Simulation summary

Compound & Symmetry & Case & lab value & Method & Result \\
\hline
LuMnO3 & Pnma & double counting: following, kelvin: 600 & - & PBEsol+DMFT at 600 K & proportion of states on the magnetic ions at the poorer edge of the DMFT band gap, defined as 0 if the gap is absent or set by a broad band 66 %; DMFT average long-lived local moment per Mn atom 3.9 Bohr magnetons \\
MgTi2H6 & P-3m1 & - & - & PBE & net spin moment 0.00 Bohr magnetons per atom \\
2H-SnS2 & P-3m1 & +1.6% biaxial strain in the (0001) plane, other dimensions held & - & PBE+D3 & E_strained − E_unstrained 5.299 meV/atom; mean in-plane stress σ∥ (positive = tensile) 2.192 GPa \\
Pt3P2S8 & P-3m1 & - & - & r2SCAN+D4 & cell volume per atom 24.0 Å^3/atom \\
LaYON & R3m & - & - & r²SCAN & resistivity ρ at 300 K 35.6 uOhm cm \\
Ba2FeSbO6 & Cmmm & double counting: following, kelvin: 600 & - & PBEsol+DMFT at 600 K, paramagnetic & DMFT bandgap Eg in the PM phase 1.0 eV; largest long-lived local moment along one axis in paramagnetic DMFT 4.7 Bohr magnetons; largest equal-time local moment ⟨m_z²⟩^(1/2) from dynamical mean-field theory (DMFT) 4.71 Bohr magnetons \\
Ca4MnO5 & C2/m & - & - & r2SCAN+U & enthalpy of formation -3.01 eV per atom \\
wurtzite ZnS & P63mc & +0.75% biaxial strain in the (0001) plane & unstrained ZnS (P63mc): volume 19.81 Å³/atom (diffraction) & PET-OMAD-S (machine-learned potential) & cell volume per atom 19.4 Å^3/atom \\